Simulation summary

Formula & Space group & System & Method & Result & measured \\
\hline
TiAgGa2 & I-4m2 & - & PET-OMat-S (machine-learned potential) & polycrystalline shear modulus in the Voigt-Reuss-Hill approximation 19.97 GPa; VRH Young's modulus 55.87 GPa; C11 109.8 GPa; C12 103.8 GPa; C13 71.80 GPa; C33 117.3 GPa & - \\
antifluorite Li2S & Fm-3m & +1.5% biaxial strain in the (110) plane & DFT (PBEsol) & polycrystalline shear modulus in the Voigt-Reuss-Hill approximation 32.46 GPa; VRH Young's modulus 76.08 GPa; E(ε) − E(0) 1.815 meV/atom; average in-plane normal stress (+ tensile, − compressive) 1.395 GPa; Poisson's ratio (Hill) 0.172 & - \\
Sn2GeS3 & P-3m1 & - & PET-OMat-S (machine-learned potential) & polycrystalline shear modulus in the Voigt-Reuss-Hill approximation 28.10 GPa; VRH Young's modulus 72.24 GPa; C11 90.67 GPa; C12 28.94 GPa; C13 46.28 GPa; C33 81.05 GPa & - \\
CdHgTe2 & R3m & - & DFT (PBEsol) & polycrystalline shear modulus in the Voigt-Reuss-Hill approximation 13.80 GPa; VRH Young's modulus 37.32 GPa; C11 64.79 GPa; C12 33.01 GPa; C13 28.64 GPa; C33 67.91 GPa & - \\
antifluorite Na2Te & - & -1.6% uniaxial strain along [110] & DFT (PBEsol) & polycrystalline shear modulus in the Voigt-Reuss-Hill approximation 11.54 GPa; VRH Young's modulus 29.23 GPa; E(ε) − E(0) 0.875 meV/atom; σ_uniaxial (tensile > 0) -0.481 GPa; Poisson's ratio (Hill) 0.267 & - \\
Zr2CP & P-3m1 & - & PET-OMat-S (machine-learned potential) & polycrystalline shear modulus in the Voigt-Reuss-Hill approximation 83.41 GPa; VRH Young's modulus 213.4 GPa; C11 276.9 GPa; C12 90.70 GPa; C13 120.3 GPa; C33 232.6 GPa & - \\
RhAl & Pm-3m & on the lattice of CoAl & MACE-MPA-0 (machine-learned potential) & polycrystalline shear modulus in the Voigt-Reuss-Hill approximation 187.5 GPa; VRH Young's modulus 482.4 GPa; C11 616.0 GPa; C12 256.7 GPa; C44 193.0 GPa; Poisson's ratio (Hill) 0.286 & - \\
zinc-blende BP & - & at 20 GPa & DFT (PBEsol) & polycrystalline shear modulus in the Voigt-Reuss-Hill approximation 184.2 GPa; VRH Young's modulus 440.3 GPa; C11 430.0 GPa; C12 145.8 GPa; C44 219.2 GPa & BP (F-43m) at ambient pressure: shear modulus = 136 GPa, Young's modulus = 324 GPa, C11 = 354 GPa (single crystal, picosecond interferometry at room temperature), C44 = 160 GPa (293 K); BP (zincblende, F-43m) at ambient pressure: C12 = 100 GPa (298 K, Brillouin scattering) \\
Ge7Si5 & Cm & - & DFT (PBE) & polycrystalline shear modulus in the Voigt-Reuss-Hill approximation 53.59 GPa; VRH Young's modulus 128.9 GPa; Poisson's ratio (Hill) 0.203; theoretical Vickers hardness (Hv, empirical model) 8.093 GPa & - \\
tetragonal ZrH2 & - & at 15 GPa & PET-OMAD-S (machine-learned potential) & polycrystalline shear modulus in the Voigt-Reuss-Hill approximation 41.50 GPa; VRH Young's modulus 115.8 GPa; C11 284.2 GPa; C12 133.2 GPa; C13 157.1 GPa; C33 208.7 GPa & - \\
InBGa4Al6Sb12 & Cm & - & PET-OMAD-S (machine-learned potential) & polycrystalline shear modulus in the Voigt-Reuss-Hill approximation 26.79 GPa; VRH Young's modulus 68.54 GPa; highest Γ-point phonon frequency of the simulation cell 487.9 1/cm; ΔE_mix vs. Cm InGa2Al3Sb6 and Cm BGa2Al3Sb6 3.512 meV/atom & - \\
cubic SrTiO3 & - & - & optB88-vdW & polycrystalline shear modulus in the Voigt-Reuss-Hill approximation 114.8 GPa; VRH Young's modulus 283.8 GPa; C11 334.4 GPa; C12 101.4 GPa; C44 113.7 GPa; Poisson's ratio (Hill) 0.236 & shear modulus = 112.8 GPa (pulse-echo ultrasonics at ambient conditions), Young's modulus = 267 GPa, C11 = 316 GPa (cubic perovskite), C12 = 102 GPa (cubic, single crystal, 298 K), C44 = 124 GPa (cubic perovskite, 298 K), Poisson's ratio = 0.237 \\
elpasolite Cs2NaInF6 & - & - & DFT (PBEsol) & polycrystalline shear modulus in the Voigt-Reuss-Hill approximation 20.01 GPa; VRH Young's modulus 51.26 GPa; C11 64.56 GPa; C12 26.09 GPa; C44 20.55 GPa & - \\
TiAl2Ru3 & P4/mmm & - & PET-OMAD-S (machine-learned potential) & polycrystalline shear modulus in the Voigt-Reuss-Hill approximation 101.0 GPa; VRH Young's modulus 260.1 GPa; C11 336.4 GPa; C12 143.0 GPa; C13 136.3 GPa; C33 335.6 GPa & - \\
Na7LiS4 & P-43m & - & DFT-LDA & polycrystalline shear modulus in the Voigt-Reuss-Hill approximation 18.88 GPa; VRH Young's modulus 47.71 GPa; highest Γ-point phonon frequency of the simulation cell 301.0 1/cm; ΔE_mix vs. Fm-3m Li2S and Fm-3m Na2S 19.82 meV/atom; Poisson's ratio (Hill) 0.264; vL (polycrystal) 5.511 km s⁻¹ & - \\
Al5InAs4Sb2 & C222 & - & SevenNet-l3i5 (machine-learned potential) & polycrystalline shear modulus in the Voigt-Reuss-Hill approximation 24.38 GPa; VRH Young's modulus 64.16 GPa; highest Γ-point phonon frequency of the simulation cell 349.3 1/cm; ΔE_mix vs. I-4m2 In3As2Sb and I-4m2 Al3As2Sb 5.424 meV/atom; Poisson's ratio (Hill) 0.316; theoretical Vickers hardness (Hv, empirical model) 3.682 GPa & - \\
RhCo & P-6m2 & - & PET-OMat-S (machine-learned potential) & polycrystalline shear modulus in the Voigt-Reuss-Hill approximation 107.5 GPa; VRH Young's modulus 256.8 GPa; C11 298.3 GPa; C12 62.93 GPa; C13 55.99 GPa; C33 312.1 GPa & - \\
hexagonal close-packed Os & - & at 3 GPa & PET-OMAD-S (machine-learned potential) & polycrystalline shear modulus in the Voigt-Reuss-Hill approximation 243.7 GPa; VRH Young's modulus 604.6 GPa; C11 721.0 GPa; C12 231.1 GPa; C13 191.1 GPa; C33 829.1 GPa & Os (P63/mmc) at ambient pressure: shear modulus = 275.2 GPa (single crystal, Hill average of measured single-crystal constants), C11 = 749.5 GPa (single crystal, 300 K), C12 = 229.9 GPa (single crystal, 300 K), C13 = 217.8 GPa (single crystal, 300 K), C33 = 819.9 GPa (single crystal, 300 K); Os (hexagonal, P63/mmc) at ambient pressure: Young's modulus = 620 GPa (298 K) \\
NbWC & Pmn21 & - & PET-OMAD-S (machine-learned potential) & polycrystalline shear modulus in the Voigt-Reuss-Hill approximation 128.4 GPa; VRH Young's modulus 331.2 GPa; Poisson's ratio (Hill) 0.290; vL (polycrystal) 5.929 km s⁻¹; transverse sound velocity vt of the polycrystalline aggregate 3.224 km s⁻¹; elastic-constant Debye temperature TD 456.1 K & - \\
In2GaN3 & P-3m1 & - & DFT (PBEsol) & polycrystalline shear modulus in the Voigt-Reuss-Hill approximation 94.65 GPa; VRH Young's modulus 243.8 GPa; C11 322.4 GPa; C12 151.7 GPa; C13 96.74 GPa & - \\
rock-salt AgCl & Fm-3m & started as P21/m & DFT (PBEsol) & polycrystalline shear modulus in the Voigt-Reuss-Hill approximation 7.80 GPa; VRH Young's modulus 22.39 GPa; C11 78.63 GPa; C12 46.49 GPa; C44 4.59 GPa; relative energy (rocksalt phase = 0) 0.03 meV/atom & shear modulus = 7.1 GPa, Young's modulus = 20 GPa, C11 = 60.1 GPa (single crystal, 293 K, ultrasonic), C12 = 36.4 GPa (rock-salt, single crystal, 300 K), C44 = 6.2 GPa (295 K) \\
ScAuSn & P63/mmc & - & MACE-MPA-0 (machine-learned potential) & polycrystalline shear modulus in the Voigt-Reuss-Hill approximation 41.88 GPa; VRH Young's modulus 109.9 GPa; C11 167.9 GPa; C12 98.57 GPa; C13 58.72 GPa; C33 130.9 GPa & - \\
fluorite-type PtAl2 & - & - & PET-OMAD-S (machine-learned potential) & polycrystalline shear modulus in the Voigt-Reuss-Hill approximation 45.34 GPa; VRH Young's modulus 122.2 GPa; C11 181.5 GPa; C12 108.9 GPa; C44 52.62 GPa; Poisson's ratio (Hill) 0.347 & - \\
GaBP2 & P3m1 & - & DFT (PBEsol) & polycrystalline shear modulus in the Voigt-Reuss-Hill approximation 81.56 GPa; VRH Young's modulus 196.7 GPa; C11 217.2 GPa; C12 52.21 GPa; C13 40.84 GPa & - \\